As measured, BP (F-43m) has an electron mass of 0.67 m_e (zincblende, 300 K). zinc blende boron phosphide (space group F-43m) was studied in DFT-LDA, where its electron effective mass m* equals 0.31 mₑ.
Au<sub>2</sub>Ho (space group I4/mmm) was studied in DFT (PBE), where its shear modulus G equals 39.3 GPa and its Young's modulus equals 104 GPa.
lithium hexafluoroaurate (LiAuF<sub>6</sub>) (space group R-3) was studied in r²SCAN, at 300 K with vibrations, where its r2SCAN volume at 300 K including vibrational effects equals 12.75 Å3/atom.
Within SevenNet-0 (machine-learned potential), MoW<sub>2</sub>TaC<sub>4</sub> (space group Pmm2) (remark: without LO-TO splitting) is found to have an ω<sub>max</sub>(Γ) of 690 1/cm.
mercury(II) hydroxide fluoride (Hg(OH)F) (space group P2<sub>1</sub>2<sub>1</sub>2<sub>1</sub>) was studied in HSE06 hybrid DFT, where its calculated minimum direct band gap equals 3.11 eV and its calculated E<sub>g</sub>^SOC equals 2.73 eV.
Measurements on LaGaO3 (Pnma) find a static permittivity of 25 (single crystal). Within r2SCAN meta-GGA, rhombohedral LaGaO3 (space group R-3c) is found to have a static k value of 30.8.
Ba3La9AsSe15 (space group R3) was studied in HSE06 hybrid DFT, where its calculated minimum direct band gap equals 2.08 eV.
Hf2Os3Si (space group P63/mmc) was studied in r2SCAN meta-GGA, where its mean atomic volume equals 16.0 Å3/atom.
Cs2MgSn (space group Cmcm) was studied in HSE06 hybrid DFT, where its calculated electronic band gap equals 0.68 eV.
Within r2SCAN meta-GGA, In<sub>2</sub>ScYN<sub>4</sub> (space group P4mm) is found to have an electron effective mass m* of 0.34 mₑ.
BaMg2Sb2 (space group P-3m1) was studied in GLLB-SC, where its calculated smallest direct gap equals 2.576 eV.
Within r2SCAN meta-GGA, AlInN<sub>2</sub> (space group I-42d) is found to have a mean atomic volume of 12.7 Å3/atom.